Crystal; Symmetry; Case; Functional; Remark; Result; observed
cobalt arsenide (Co5As); Cmmm; -; DFT (r2SCAN); -; "D(E) averaged from about 0.2 eV below to about 0.2 eV above E_F 0.850 states/eV per atom; spin polarization around the Fermi energy -52.50 %; largest on-site spin moment 1.848 Bohr magnetons"; -
Ir-Mg-Zn-Hf compound Ir4MgZnHf2; I4/mmm; same cell size and shape as Ir4MgZnAl2; DFT-LDA; -; calculated energy band gap 0.00 eV; -
rock-salt ScN; Fm-3m; -; DFT (r2SCAN); -; bulk modulus B 213 GPa; bulk modulus = 221 GPa (powder, synchrotron XRD in a diamond anvil cell to 53.9 GPa)
niobium aluminum carbide (Nb2AlC); R3m; -; PET-OMat-S (machine-learned potential); -; atomic volume 14.8 Å³ per atom; -
niobium carbide (Nb2C); P-3m1; -2.4% uniaxial strain parallel to [0001]; WC; -; calculated energy band gap 0.00 eV; unstrained NbC0.5 (alloy, orthorhombic): band gap = 0 eV (a metal, no gap)
CuTl2AsO4; P21; -; DFT (r2SCAN); -; "frequency of the strongest IR mode 786 1/cm; IR intensity of the most intense mode 593 km/mol; infrared intensity sum 3708 km/mol; highest polar LO phonon frequency 842 1/cm"; -
thallium lead vanadium bromide (TlPbVBr6); P312; -; r2SCAN+U+rVV10; -; heat of formation -0.98 eV/atom; -
La-Ni-Pd compound La3Ni7Pd2; R-3m; -; DFT (r2SCAN); -; "lanthanum 5d occupation number per atom 2.5; band center ε_5d − E_F of occupied La states -2.79 eV; lanthanum 4f occupation number per atom 0.3; band center ε_4f − E_F of occupied La states -1.88 eV; nickel 3d occupation number per atom 8.9; band center ε_3d − E_F of occupied Ni states -1.67 eV"; -
Fe-Ni compound Fe5Ni3; P4/mmm; -; DFT (r2SCAN); -; heat of formation -0.06 eV/atom; -
Ba2PdH4; Pnma; -; DD-RSH-CAM with spin-orbit coupling; -; calculated lowest direct band-to-band transition energy minus band gap in DD-RSH-CAM 0.47 eV; -
Ba-Ag-Zn compound Ba3Ag2Zn2; Immm; -; DFT (r2SCAN); -; "Ba 5d partial density of states at the Fermi level per eV per Ba atom 1.12; Ag 4d partial density of states at the Fermi level per eV per Ag atom 0.026; Zn 3d partial density of states at the Fermi level per eV per Zn atom 0.005"; -
barium titanium sulfide (Ba2TiS4); Pnma; -; r2SCAN+rVV10; -; heat capacity per unit mass at constant volume and 298 K 0.354 kJ/(kg K); -
BaLaAuSeS2; Cmcm; Nd on La's site, in the growth that favours it most; r2SCAN+rVV10 with HSE06 band edges; -; ΔH_f (E_F = E_VBM + E_g/2) 0.07 eV; -
YMnSi; P4/nmm; -; DFT (r2SCAN); -; bulk modulus B 86 GPa; -
Sc-Cu-Ag compound ScCuAg2; I-4m2; -; DFT (r2SCAN); -; "plasma frequency 4.85 eV; square root of the mean-square Fermi velocity 6.16 ×10⁵ m/s; ρλ 13.7 ×10⁻¹⁶ Ω m²; minimum plasma energy ħω_p 3.63 eV; highest plasma frequency ω_p in any direction 5.35 eV; resistivity × MFP along the best axis 11.5 ×10⁻¹⁶ Ω m²"; -
CdCu2SiSe3S; Cm; -; DFT (r2SCAN); -; "longitudinal piezoelectric e constant maximised over direction 0.25 C m⁻²; piezoelectric coefficient d_33 maximized over crystal orientation 3.2 pC/N; largest shear piezoelectric strain coefficient 6.6 pC/N; absolute hydrostatic piezoelectric constant d_h 0.9 pC/N; maximum longitudinal piezoelectric voltage coefficient g_33* 33.2 mV m/N; max. coupling kt² 0.6 %"; -
indium sulfide (In2S3); C2/m; -; r2SCAN with spin–orbit coupling; -; "spin splitting of the valence band 0.00 meV; spin-splitting coefficient α_VB 0.00 eV Å; CB spin splitting 0.00 meV; conduction-band spin-splitting coefficient α 0.00 eV Å"; -
barium zinc tin silicide (Ba2Zn4SnSi3); P-4m2; -; DFT (r2SCAN); -; "ε_1 at 633 nm 10; imaginary part of the dielectric function at 633 nm 19"; -
Hf-Cu-Pd compound Hf2CuPd; Pmm2; 3:3 superlattice; DFT (PBEsol); -; D(E) averaged from about 0.4 eV below to about 0.4 eV above E_F 0.584 states/eV per atom; -
InB2AsSb2; P3m1; -; DFT (r2SCAN); -; frequency of the lowest Γ-point optical mode (negative values denote imaginary frequencies) 23.04 1/cm; -
CuGa4MnSe8; R3m; -; hybrid DFT (HSE06); -; "D(E) averaged from about 0.4 eV below to about 0.4 eV above E_F 0.137 states/eV per atom; spin polarization around the Fermi energy 94.94 %; largest on-site spin moment 4.290 Bohr magnetons"; -
Fr2IrCl6; Fm-3m; -; hybrid DFT (HSE06); -; calculated smallest direct gap 1.26 eV; -
Yb9Si13Ge2; P1; closely spaced impurity pair; DFT (r2SCAN); -; closest separation of the Ge atom pair 2.556 Å; -
TiCsO6Cl; P312; +2.4% biaxial strain parallel to (0001), zero out-of-plane strain; DFT (r2SCAN); -; "frequency of the lowest Γ-point optical mode (negative values denote imaginary frequencies) 56.58 1/cm; relative permittivity ε_r (electronic contribution, averaged over directions) 3.647; static refractive index n(0) averaged over directions 1.910"; -
ordered Zr0.25Ti0.75Sb; R3; -; DFT (r2SCAN); -; "Zr 4d partial density of states at the Fermi level per eV per Zr atom 0.56; Ti 3d partial density of states at the Fermi level per eV per Ti atom 0.96; Sb 5s partial density of states at the Fermi level per eV per Sb atom 0.012; Sb 5p partial density of states at the Fermi level per eV per Sb atom 0.11"; -
InAgCs2Cl6 double perovskite; -; electron carriers; HSE06 with spin–orbit coupling; -; "Seebeck coefficient (1e+18 cm⁻³ doping, 300 K) -337 uV/K; Seebeck coefficient (1e+19 cm⁻³ doping, 300 K) -154 uV/K; Seebeck coefficient (1e+20 cm⁻³ doping, 300 K) -42 uV/K"; -
KHBr2; R-3m; on the lattice of KHCl2; DD-r2SCANH; -; calculated energy band gap 7.76 eV; -
platinum oxide (PtO2); Cmce; -; r2SCAN+rVV10; -; "conduction-band effective mass along a 0.77 m_0; b-axis electron effective mass 1.1 m_0; electron effective mass along the c axis 1.3 m_0"; -
Y-Zr-Pd-Al compound Y2ZrPd3Al3; Amm2; -; r2SCAN+rVV10; -; bulk modulus B 116 GPa; -
ZrHf2S2Se4; C2/m; freestanding sheet, N = 2 layers; HSE06+D3; -; cleavage energy E_cl 0.25 J/m²; -
HgAg2SiS4; I-42m; -; DFT (r2SCAN); signs depend on the cell's orientation; "piezoelectric tensor component e14 -0.42 C m⁻²; piezoelectric tensor component e36 -0.12 C m⁻²"; -
Mg-Ni-Ga compound Mg4NiGa; C2/c; -; DFT (r2SCAN); -; "unscreened Drude plasma energy 4.54 eV; minimum Drude plasma frequency over polarization directions 4.12 eV; position of the lowest plasmon resonance 11.93 eV; quasi-static Q_LSPR (−ε_1/ε_2) at 633 nm 0.69; α_s (opaque sample) 26 %; visible light transmittance of a 10 nm film 19 %"; -